With PET-OMAD-S (machine-learned potential), we obtain for InSnBi in P3m1, trigonal a mean atomic volume of 27.6 Å³/atom. With LDA, we obtain for chalcopyrite CuAlSe₂ in I-42d, tetragonal (under uniaxial strain of +1.5% in the [110] direction) a mean atomic volume of 20.9 Å³/atom. When unstrained CuAlSe2 (I-42d) is measured, the volume is 21.54 Å³/atom (diffraction).